DFT results

| Formula | Symmetry | System | measured | Method | Remark | Result |
|---|---|---|---|---|---|---|
| InNbO4 | P2/c | - | - | G₀W₀@r2SCAN | - | calculated excess of the least direct gap over the band gap by G0W0, before the exciton 0.15 eV |
| lutetium scandium indium nitride LuSc2InN4 | I4/mmm, tetragonal | - | - | PBEsol | without LO-TO splitting | highest zone-center phonon frequency 537 cm⁻¹ |
| Ba3TiS4O | R3m, rhombohedral | - | - | r2SCAN | doubtful | hole mass (harmonic mean over directions) 1.418 m_e |
| Ni3Zn2Al intermetallic | P4/mmm, tetragonal | - | - | r2SCAN | - | resistivity times mean free path along worst axis 11.2 ×10⁻¹⁶ Ω m² |
| RbAcCoO4 | P21/m | - | - | r2SCAN+U | - | quadrupole coupling size (Co) 62.6 MHz; highest NQR line (Co) 13.4 MHz; field gradient Vzz (Ac) -24.2 ×10²¹ V/m²; field gradient's asymmetry (Ac) 0.96 |
| cubic Y2O3 | Ia-3 | Al on Y's site next to Zr on Y's site | - | HSE06 | - | net spin moment (charge +2) 1 μB; net spin moment (charge +1) 0 μB; net spin moment (charge 0) 1 μB; net spin moment (charge -1) 0 μB |
| PtGeSe4 | C2/m | - | - | r2SCAN+rVV10 | - | bulk modulus 45 GPa |
| potassium platinum oxide K4PtO5 | C2, monoclinic | - | - | r2SCAN | - | density 4.10 g/cm³; cohesive energy 3.45 eV/atom |
| Sr2AcSbO6 | P2_1/c, monoclinic | - | - | HSE06 | - | calculated band gap 4.99 eV |
| La2Ni2Cu3 intermetallic | C2/m, monoclinic | - | - | r2SCAN | - | field gradient Vzz (La) 15.9 ×10²¹ V/m²; field gradient's asymmetry (La) 0.47; quadrupole coupling size (La) 79.1 MHz; highest NQR line (La) 16.5 MHz; field gradient Vzz (Ni) 7.65 ×10²¹ V/m²; field gradient's asymmetry (Ni) 0.03 |
| Fe2Sn | P63/mmc | - | volume 13.45 Å³/atom (diffraction) | PBEsol | - | volume 14.0 Å³ per atom |
| ZrTiNi2Cu2Al2 | P-4m2, tetragonal | - | - | r2SCAN | - | nearest neighbours (Cu–Al) 2.54 Å; nearest neighbours (Ti–Cu) 2.54 Å; nearest neighbours (Ni–Al) 2.55 Å; nearest neighbours (Ti–Ni) 2.55 Å; nearest neighbours (Zr–Ni) 2.67 Å |
| Zr4TiIn5 | P4/mmm | - | - | r2SCAN | - | plasma frequency 4.12 eV; rms Fermi velocity 5.16 ×10⁵ m/s; resistivity times mean free path 16.3 ×10⁻¹⁶ Ω m²; lowest plasma frequency 1.69 eV; highest plasma frequency 4.90 eV; resistivity times mean free path along best axis 11.6 ×10⁻¹⁶ Ω m² |
| orthorhombic CaZrO3(010) on defect chalcopyrite ZnIn2Se4(100) | - | - | - | r2SCAN+rVV10 | - | work of separation 0.49 J/m²; shortest distance across 2.07 Å; interface dipole -1.10 eV |
| trigonal Si3N4(10-10)/rhombohedral Ba3As2O8(01-12) junction | - | - | - | r2SCAN+rVV10 with HSE06 band edges | - | valence offset (film less substrate) 1.93 eV; conduction offset (film less substrate) 1.80 eV |
| TbPt4In intermetallic | F-43m, cubic | - | - | r2SCAN | - | plasma frequency 3.70 eV; rms Fermi velocity 4.06 ×10⁵ m/s; resistivity times mean free path 15.2 ×10⁻¹⁶ Ω m² |
| MoS2 on WSeTe | - | - | - | HSE06 with r2SCAN's spin-orbit shift | - | calculated lower sheet's gap 1.493 eV; calculated upper sheet's gap 2.074 eV |
| cesium barium copper fluoride CsBaCuF6 | C2/m, monoclinic | - | - | r2SCAN shifted to the HSE06 gap | - | onset of direct absorption at 1 per μm 3.06 eV; calculated onset above band gap 0.00 eV; onset of direct absorption at 10 per μm 3.09 eV; direct absorption at 589 nm 0.00 per μm; efficiency of an ideal solar cell 0.5 μm thick by direct absorption 2.1 % |
| TiFe6Ga | P4/mmm | - | - | r2SCAN+SOC | - | magnetic anisotropy constant -1.01 MJ/m³; magnetic anisotropy energy -0.10 meV per magnetic atom; spin magnetisation 1.55 T |
| Ti4Nb2C3S3 | C2/c, monoclinic | - | - | r2SCAN | - | elastic constant (C46) -0.1 GPa |
| calcium tin nitride Ca3Sn2N2 | P2_1/m, monoclinic | - | - | r2SCAN | - | wavelength (dip in reflectance) 710 nm; reflectance (dip in reflectance) 30 % |
| CuMgFeRuO6 | P1, triclinic | - | - | r2SCAN | - | density 5.50 g/cm³; energy above competing phases 57 meV/atom; cohesive energy 4.87 eV/atom |
| Ba2Mg2CuAg intermetallic | Imma, orthorhombic | - | - | PBEsol | - | volume 29.2 Å³ per atom |
| Cd4TeSe2S | I-42m | - | - | r2SCAN | signs depend on the cell's orientation | second-harmonic coefficient (d14) -34.2 pm/V |
| C40 TaGe2(0001) on trigonal Te(10-10) | - | - | - | r2SCAN+rVV10 | this method failed a lab check: work of separation | work of separation 1.38 J/m² |
| LiNi4Cd8 | I4/mmm | - | - | r2SCAN | - | volume 17.6 Å³ per atom |
| yttrium palladium nitride Y2PdN2 | I4/mmm, tetragonal | - | - | r2SCAN | - | elastic constant (C11) 298 GPa; elastic constant (C12) 79.1 GPa; elastic constant (C13) 70.9 GPa; elastic constant (C33) 328 GPa; elastic constant (C44) 54.4 GPa; elastic constant (C66) 111 GPa |
| titanium tin oxide Ti3SnO7 | P2_1/m, monoclinic | - | - | HSE06 | - | calculated least direct gap 2.70 eV; calculated band gap with spin-orbit coupling 2.53 eV; calculated least direct gap with spin-orbit coupling 2.70 eV |
| natisite-type Li2VSiO5 | - | Va_O[0], O-rich | - | r2SCANh | - | formation energy 5.03 eV |
| Na2BaCuV2O8 | C2/c | - | - | r2SCAN+U | - | field gradient Vzz (Na) -0.95 ×10²¹ V/m²; field gradient's asymmetry (Na) 0.24; quadrupole coupling size (Na) 2.38 MHz; highest NQR line (Na) 1.20 MHz; field gradient Vzz (Ba) -11.6 ×10²¹ V/m²; field gradient's asymmetry (Ba) 0.07 |
| fluorite CaF2(111)/monoclinic TiS3(10-1) junction | - | - | - | r2SCAN+rVV10 with HSE06 band edges | - | valence offset (film less substrate) -4.46 eV; conduction offset (film less substrate) 3.95 eV |
| tetragonal Sr2Nb5O9(001) on cubic ZnS(110) | - | - | - | r2SCAN+rVV10 | - | shortest distance across 1.96 Å; interface dipole -1.79 eV |